Computed values

At the r2SCAN+rVV10 level, PtSi2O6 (P42/mnm) shows a volume of 8.7 Å³ per atom.
According to PBE, B1 Cu1 Li2 (P-3m1) has a volume of 12.8 Å³ per atom.
According to r2SCAN, Fe1 O6 Ru1 Sr2 (P-1) has a volume of 12.3 Å³ per atom.
According to PBEsol, CuHBr2F (Pnma) has a volume of 19.3 Å³ per atom.
According to r2SCAN+rVV10, Cl6 Hg1 Pd1 (R-3) has a volume of 22.7 Å³ per atom.
According to r2SCAN, TbFeN2 (P4/mmm) has a volume of 11.8 Å³ per atom.
At the r2SCAN level, Co4 Ge3 Ti3 (Imm2) shows a volume of 13.6 Å³ per atom.
According to r2SCAN, PoTe (Fm-3m) has a volume of 34.8 Å³ per atom.
At the PBEsol level, rocksalt NaCl shows a volume of 21.9 Å³ per atom. As measured, it has a volume of 22.19 Å³/atom (diffraction).
According to r2SCAN, β-Zr<sub>2</sub>N<sub>2</sub>S has a volume of 14.6 Å³ per atom. Measurements on Zr2N2S (P63/mmc) find a volume of 14.47 Å³/atom (diffraction).
According to PW91, ordered Mg<sub>0.5</sub>Zn<sub>0.5</sub>Se (R-3m) has a volume of 20.2 Å³ per atom.
At the PET-OMat-S (machine-learned potential) level, ordered In<sub>0.5</sub>Ga<sub>0.5</sub>P<sub>0.5</sub>Sb<sub>0.5</sub> (R3m) shows a volume of 28.4 Å³ per atom.
At the r2SCAN level, Al4 Cu7 Zr4 (I-42m) shows a volume of 15.5 Å³ per atom.
According to r2SCAN, Ge1 Mg1 Ni2 (Fm-3m) has a volume of 12.5 Å³ per atom.
According to r2SCAN, hcp Zn (P63/mmc) (+2.4% biaxial strain in the (0001) plane) has a volume of 14.4 Å³ per atom. Measurements on unstrained Zn (P63/mmc) find a volume of 15.21 Å³/atom (diffraction).
According to PBEsol, ordered Si<sub>0.5</sub>Ge<sub>0.25</sub>Sn<sub>0.25</sub> (Pmm2) has a volume of 23.8 Å³ per atom.